Simulation summary

CaNbO4 (P-1), electrons by HSE06 with spin–orbit coupling → (S²σ/τ)_max at T = 300 K 12 ×10¹⁰ W/(m K² s), (S²σ/τ)_max at T = 600 K 17 ×10¹⁰ W/(m K² s), (S²σ/τ)_max at T = 900 K 18 ×10¹⁰ W/(m K² s)
GaMo4Te4S4 (F-43m) by r²SCAN → Mo NQCC (absolute value) 1.71 MHz, max. NQR freq. (Mo) 0.483 MHz, principal component of the electric field gradient at the tellurium site 15.7 ×10²¹ V/m², EFG asymmetry parameter η at the Te site 0.06, principal component of the electric field gradient at the sulfur site -5.37 ×10²¹ V/m², EFG asymmetry parameter η at the S site 0.18
orthorhombic Ag2SeO4(011) on an orthorhombic Sr2Nb2O7(010) substrate by r²SCAN+rVV10 with HSE06 band edges → hole barrier from Ag2SeO4 into Sr2Nb2O7 0.999 eV, electron barrier from Sr2Nb2O7 into Ag2SeO4 -1.02 eV
W3Re (Cmmm) by r²SCAN → ΔHf 0.06 eV atom⁻¹
BaSP2O8 (C2/m) by HSE06+BSE → binding energy Eb of the lowest-energy direct exciton 0.709 eV, EX (lowest bright state) 3.297 eV, n at 589 nm including e–h interaction 2.068
CuScSnS3 (Cmc2_1) by r²SCAN → volume 20.4 Å³/atom
Ca16Mg12Al (Cm) by r²SCAN → volume 32.3 Å³/atom
TlPb2YBr8 (P2/m) by r²SCAN shifted to the HSE06 gap with spin–orbit coupling → static refractive index n(0) 2.10, electronic dielectric constant 4.40, real refractive index (589 nm) 2.21, Δn(λ → ∞) 0.055, birefringence (λ = 589 nm) 0.054, Abbe number 12
Ba3VBS7 (Pnma) by r²SCAN+rVV10 → B NQCC (absolute value) 2.44 MHz, max. NQR freq. (B) 1.23 MHz
K2Sc2TiS6 (C2/m) by r²SCAN shifted to the HSE06 gap → calculated absorption edge offset above Eg 0.36 eV, optical absorption edge at 10 μm⁻¹ (direct transitions only) 2.40 eV, α_direct at λ = 589 nm 0.00 per μm, theoretical maximum power conversion efficiency of a 0.5 μm thick solar cell from direct absorption 13.6 %
In4Al3N2Sb5 (R3m) by PBEsol → D(E) averaged from about 0.4 eV below to about 0.4 eV above EF 0.240 states/eV per atom
Rb2Ca2SbBi (P4mm) by AK13 → calculated Eg 2.79 eV
kotulskite (PdTe) (P63/mmc), +2.4% uniaxial strain along [1-100] by PBEsol → volume 21.1 Å³/atom; vs experiment: unstrained PdTe (P63/mmc): volume = 21.17 Å³/atom (diffraction)
RaMn2F6 (P-31m) by r²SCAN+U → net magnetic moment μ 1.11 μB/atom
ScTi6Ge4 (R-3m) by r²SCAN → Sc 3d contribution to N(EF) in states per eV per Sc atom 0.64, Ti 3d contribution to N(EF) in states per eV per Ti atom 1.05, Ge 4s contribution to N(EF) in states per eV per Ge atom 0.008, Ge 4p contribution to N(EF) in states per eV per Ge atom 0.14
ZrW2/3C-SiC(110) Schottky contact by r²SCAN → interfacial energy γ 1.73 J m-2
ZrAl3/GaN(0001) Schottky contact by r²SCAN with HSE06 band edges (remark: this method failed its lab check) → n-type barrier height 0.49 eV, p-type barrier height 2.67 eV
BaY2AgAu2In3 (Amm2) by r²SCAN → Ba 5d contribution to N(EF) in states per eV per Ba atom 0.46, Y 4d contribution to N(EF) in states per eV per Y atom 0.66, Ag 4d contribution to N(EF) in states per eV per Ag atom 0.041, Au 5d contribution to N(EF) in states per eV per Au atom 0.055, In 5s contribution to N(EF) in states per eV per In atom 0.033, In 5p contribution to N(EF) in states per eV per In atom 0.42
Sc6MoO12 (R-3) by r²SCAN → static dielectric constant κ 40.3
SrMnSbO6 (P312) by r²SCAN+U → Mn NQCC (absolute value) 13.0 MHz, max. NQR freq. (Mn) 3.89 MHz, principal component of the electric field gradient at the antimony site 3.75 ×10²¹ V/m², EFG asymmetry parameter η at the Sb site 0.00, Sb NQCC (absolute value) 49.3 MHz, max. NQR freq. (Sb) 14.8 MHz
LiY2FeO6 (R-3) by HSE06 → maximum absolute local magnetic moment on Fe (atomic-sphere integration) 2.66 μB
Fr2NpO2Br4 (P2_1/c) by r²SCAN+rVV10 → net magnetic moment μ 0.00 μB/atom
Pt7Ni2(11-20) surface (P-31m), 4.7 Å film by r²SCAN → net magnetic moment μ 0.34 μB/atom
Ti2VC2 (C2/m) by r²SCAN → ΔHf -0.76 eV atom⁻¹